Calculated properties

| formula | space group | system | measured | functional | atomic volume [Å^3/atom] |
|---|---|---|---|---|---|
| SrMoO3 | Imma | +1.6% biaxial strain in the (001) plane | - | PET-OMAD-S (machine-learned potential) | 13 |
| CuCo2O4 | R3m | - | - | r2SCAN+U | 10 |
| Mn8Sn | I4/mmm | +1% uniaxial strain along [001] | - | DFT-HSE06 | 11 |
| Mg2Ni2AuZn5 | P4/mbm | - | - | DFT-r2SCAN | 15 |
| Mg2NbPb | C2/m | - | - | DFT-PBEsol | 20 |
| Y2Rh4Ge3Sb | P-4m2 | - | - | DFT-r2SCAN | 18 |
| Heusler TiRu2Sn | Fm-3m | - | - | DFT (LDA) | 15 |
| Mo3Au2 | I4/mmm | - | - | DFT-PBEsol | 16 |
| Y4Au3Sb | I4/mmm | - | - | HSE12s | 24 |
| CsCuS | Cmcm | - | - | AM05 | 36 |
| BaSiSe3 | C2/m | - | - | DFT-r2SCAN | 29 |
| NiSi2S5 | Pmma | - | - | r2SCAN+rVV10 | 20 |
| In6WO12 | R-3 | +0.8% biaxial strain in the (10-10) plane | unstrained In6WO12 (R-3): volume = 12.19 Å³/atom (diffraction) | MACE-MPA-0 (machine-learned potential) | 13 |
| ordered Zr0.75Ti0.25As | P3m1 | - | - | rSCAN | 20 |
| ScGa2CrSe6 | Cm | - | - | r2SCAN+rVV10 | 24 |
| Cd2TeSO8 | P-4m2 | - | - | DFT-PBEsol | 27 |